{"compound": "RbLiMoO4", "space_group": "No. 159", "system": "(0001)-plane biaxial strain: +1%", "method": "HSE06", "lattice parameter a [Å]": 5.636, "c-axis lattice parameter [Å]": 9.535, "crystallographic density Dx [g cm⁻³]": 3.196, "mean distance to the closest neighbouring atom [Å]": 1.951, "shortest Li nearest-neighbour distance [Å]": 1.930, "maximum first-shell Li–neighbour separation r_max [Å]": 1.957}
{"compound": "CH8N4O4S", "space_group": "No. 2", "system": "external pressure of 0.5 GPa", "method": "r2SCAN+D3(BJ)", "lattice parameter a [Å]": 5.864, "b-axis length [Å]": 7.348, "c-axis lattice parameter [Å]": 7.573, "crystallographic density Dx [g cm⁻³]": 1.918, "mean distance to the closest neighbouring atom [Å]": 1.172, "shortest H nearest-neighbour distance [Å]": 1.012}
{"compound": "Mn2SiO4", "space_group": "No. 62", "method": "PBE+U", "lattice parameter a [Å]": 10.794, "b-axis length [Å]": 6.336, "c-axis lattice parameter [Å]": 4.967, "observed": "a = 10.6, b = 6.258, c = 4.903 Å (diffraction, on the paper's own axes)"}
{"compound": "Al4B3P3As4", "space_group": "R3m", "method": "r2SCAN", "lattice parameter a [Å]": 3.673, "c-axis lattice parameter [Å]": 64.62, "crystallographic density Dx [g cm⁻³]": 3.516, "mean distance to the closest neighbouring atom [Å]": 2.195}
{"compound": "perovskite KTaO3", "method": "HSE06", "lattice parameter a [Å]": 3.986, "observed": "a = 3.989 Å (perovskite, cubic, 298 K)"}
{"compound": "kamiokite (Fe2Mo3O8)", "method": "r2SCAN", "lattice parameter a [Å]": 5.774, "c-axis lattice parameter [Å]": 9.916, "observed": "a = 5.782, c = 10.07 Å (single crystal, 300 K, synchrotron single-crystal XRD)"}
{"compound": "LiSrBO3", "space_group": "P21/c", "method": "r2SCAN0", "lattice parameter a [Å]": 6.462, "b-axis length [Å]": 6.662, "c-axis lattice parameter [Å]": 7.657, "unit-cell angle β [°]": 122.77, "observed": "a = 6.476, b = 6.684 Å (diffraction, on the paper's own axes)"}
{"compound": "Ge4Se3Te", "space_group": "No. 6", "system": "under uniaxial strain of -0.8% in the [010] direction", "method": "r2SCAN+rVV10", "lattice parameter a [Å]": 4.625, "b-axis length [Å]": 3.858, "c-axis lattice parameter [Å]": 11.15, "crystallographic density Dx [g cm⁻³]": 5.468, "mean distance to the closest neighbouring atom [Å]": 2.573, "shortest Se nearest-neighbour distance [Å]": 2.541}
{"compound": "In2Ga5P7", "space_group": "No. 160", "method": "r2SCAN", "lattice parameter a [Å]": 3.943, "c-axis lattice parameter [Å]": 67.94, "crystallographic density Dx [g cm⁻³]": 4.329, "mean distance to the closest neighbouring atom [Å]": 2.381}
{"compound": "chalcopyrite AgGaSe2", "space_group": "No. 122", "method": "HSE06", "lattice parameter a [Å]": 6.042, "c-axis lattice parameter [Å]": 11.026, "observed": "a = 5.985, c = 10.9 Å (chalcopyrite, 298 K)"}
{"compound": "Sc4AsS3", "space_group": "No. 139", "method": "r2SCAN", "lattice parameter a [Å]": 5.284, "c-axis lattice parameter [Å]": 10.56, "crystallographic density Dx [g cm⁻³]": 3.953, "mean distance to the closest neighbouring atom [Å]": 2.637, "separation of the closest pair of atoms [Å]": 2.631}
{"compound": "C22H17N", "space_group": "No. 5", "system": "external pressure of 2 GPa", "method": "HSE06+D3", "lattice parameter a [Å]": 10.63, "b-axis length [Å]": 11.29, "c-axis lattice parameter [Å]": 5.708, "crystallographic density Dx [g cm⁻³]": 1.436, "mean distance to the closest neighbouring atom [Å]": 1.125, "shortest H nearest-neighbour distance [Å]": 1.077}
{"compound": "K3YF6", "space_group": "No. 14", "method": "rev-vdW-DF2", "lattice parameter a [Å]": 6.302, "b-axis length [Å]": 6.589, "c-axis lattice parameter [Å]": 10.855, "unit-cell angle β [°]": 124.18, "observed": "a = 6.338, b = 6.543 Å (single crystal, single-crystal X-ray diffraction, on the paper's own axes)"}
{"compound": "rock-salt ZrN", "space_group": "Fm-3m", "system": "Ag substituting for Zr, 1 in 27", "method": "r2SCAN", "lattice parameter a [Å]": 4.592, "average bond length at the dopant site (6 nearest neighbors) [Å]": 2.425, "change in cell volume per atom [%]": 0.428}
{"compound": "Au3Cu7", "space_group": "No. 12", "system": "under uniaxial strain of +2.4% in the [100] direction", "method": "r2SCAN", "lattice parameter a [Å]": 13.92, "b-axis length [Å]": 3.716, "c-axis lattice parameter [Å]": 5.322, "crystallographic density Dx [g cm⁻³]": 12.80, "mean distance to the closest neighbouring atom [Å]": 2.619, "shortest Au nearest-neighbour distance [Å]": 2.600}
{"compound": "monoclinic BaBiO3", "space_group": "C2/m", "system": "+3% uniaxial strain along [001]", "method": "r2SCAN", "lattice parameter a [Å]": 10.71, "b-axis length [Å]": 6.086, "c-axis lattice parameter [Å]": 6.401, "crystallographic density Dx [g cm⁻³]": 7.793, "mean distance to the closest neighbouring atom [Å]": 2.275, "shortest Bi nearest-neighbour distance [Å]": 2.129, "observed": "BaBiO3 (perovskite, C2/m): a = 4.354 Å (pseudo-cubic cell parameter of monoclinic crystal, powder x-ray diffraction, on the paper's own axes); unstrained BaBiO3 (orthorhombic): density 7.88 g/cm³"}
{"compound": "rhombohedral V2O3", "method": "PBE+D3", "lattice parameter a [Å]": 4.845, "c-axis lattice parameter [Å]": 14.219, "observed": "a = 4.952, c = 14.005 Å (corundum, 298 K)"}
{"compound": "Hg3STe2", "space_group": "No. 36", "method": "r2SCAN", "lattice parameter a [Å]": 13.49, "b-axis length [Å]": 7.740, "c-axis lattice parameter [Å]": 7.369, "crystallographic density Dx [g cm⁻³]": 7.676, "mean distance to the closest neighbouring atom [Å]": 2.664, "separation of the closest pair of atoms [Å]": 2.576}
{"compound": "Pb7S2Se3Te2", "space_group": "No. 2", "method": "r2SCAN", "lattice parameter a [Å]": 4.396, "b-axis length [Å]": 7.633, "c-axis lattice parameter [Å]": 13.19}
{"compound": "Nb3Se2Te4", "space_group": "No. 156", "system": "external pressure of 4 GPa", "method": "r2SCAN+rVV10", "lattice parameter a [Å]": 3.534, "c-axis lattice parameter [Å]": 19.99, "crystallographic density Dx [g cm⁻³]": 7.272, "mean distance to the closest neighbouring atom [Å]": 2.707, "shortest Te nearest-neighbour distance [Å]": 2.754, "maximum first-shell Te–neighbour separation r_max [Å]": 2.769}
{"compound": "PdGa", "space_group": "No. 198", "method": "PBEsol", "lattice parameter a [Å]": 4.881, "observed": "a = 4.89 Å (powder X-ray diffraction)"}
{"compound": "CaYSe2", "space_group": "No. 123", "system": "Pb dopant on a Ca site (Pb_Ca), 1 in every 8 substituted", "method": "r2SCAN", "lattice parameter a [Å]": 4.130, "c-axis lattice parameter [Å]": 5.848, "average bond length at the dopant site (6 nearest neighbors) [Å]": 2.967, "change in cell volume per atom [%]": 1.163}
{"compound": "Ti2VSi3", "space_group": "No. 38", "system": "(010)-plane biaxial strain: +1%", "method": "r2SCAN", "lattice parameter a [Å]": 3.601, "b-axis length [Å]": 3.711, "c-axis lattice parameter [Å]": 12.61, "crystallographic density Dx [g cm⁻³]": 4.552, "mean distance to the closest neighbouring atom [Å]": 2.591, "shortest V nearest-neighbour distance [Å]": 2.596}
{"compound": "PtCu2Al3", "space_group": "No. 164", "method": "r2SCAN", "lattice parameter a [Å]": 4.237, "c-axis lattice parameter [Å]": 5.177, "crystallographic density Dx [g cm⁻³]": 8.318, "mean distance to the closest neighbouring atom [Å]": 2.544}
{"compound": "BaSeBr", "space_group": "No. 71", "system": "under uniaxial strain of -3% in the [010] direction", "method": "r2SCAN", "lattice parameter a [Å]": 4.665, "b-axis length [Å]": 6.001, "c-axis lattice parameter [Å]": 15.69, "crystallographic density Dx [g cm⁻³]": 4.480, "mean distance to the closest neighbouring atom [Å]": 2.981, "shortest Se nearest-neighbour distance [Å]": 2.404}
{"compound": "InCu", "space_group": "No. 63", "method": "r2SCAN", "remark": "doubtful: two programs disagree under PBEsol", "lattice parameter a [Å]": 3.436, "b-axis length [Å]": 9.763}
{"compound": "PtCu3", "space_group": "No. 221", "method": "PBEsol", "lattice parameter a [Å]": 3.667, "observed": "a = 3.682 Å (ordered Cu3Au type)"}
{"compound": "CdZn4Se4Te", "space_group": "No. 160", "system": "(0001)-plane biaxial strain: -1%", "method": "HSE06", "lattice parameter a [Å]": 4.093, "c-axis lattice parameter [Å]": 51.64, "crystallographic density Dx [g cm⁻³]": 5.436, "mean distance to the closest neighbouring atom [Å]": 2.505, "shortest Se nearest-neighbour distance [Å]": 2.466, "maximum first-shell Se–neighbour separation r_max [Å]": 2.630}
{"compound": "Zn4Sn3SiP8", "space_group": "C2", "system": "-1.2% biaxial strain in the (001) plane", "method": "HSE06", "lattice parameter a [Å]": 7.820, "b-axis length [Å]": 10.99, "c-axis lattice parameter [Å]": 7.977, "crystallographic density Dx [g cm⁻³]": 4.329, "mean distance to the closest neighbouring atom [Å]": 2.351, "shortest Sn nearest-neighbour distance [Å]": 2.468}
{"compound": "Li2SiS3", "space_group": "No. 36", "system": "external pressure of 6 GPa", "method": "r2SCAN", "lattice parameter a [Å]": 11.16, "c-axis lattice parameter [Å]": 5.782, "crystallographic density Dx [g cm⁻³]": 2.196, "mean distance to the closest neighbouring atom [Å]": 2.153, "shortest Li nearest-neighbour distance [Å]": 2.303, "maximum first-shell Li–neighbour separation r_max [Å]": 2.369, "observed": "Li2SiS3 (Cmc21): a = 11.664, b = 6.735, c = 5.926 Å (300 K, powder X-ray diffraction, on the paper's own axes); Li2SiS3 (equilibrium orthorhombic, Cmc21) at ambient pressure: density 1.97 g/cm³ (calculated from lattice parameters)"}
{"compound": "V5RuSi2", "space_group": "No. 115", "method": "r2SCAN", "lattice parameter a [Å]": 4.644, "c-axis lattice parameter [Å]": 4.706, "crystallographic density Dx [g cm⁻³]": 6.739, "mean distance to the closest neighbouring atom [Å]": 2.390}
{"compound": "hexagonal Laves phase ZrAl2", "method": "LAK", "lattice parameter a [Å]": 5.312, "c-axis lattice parameter [Å]": 8.792, "observed": "a = 5.282, c = 8.748 Å (Zn2Mg type)"}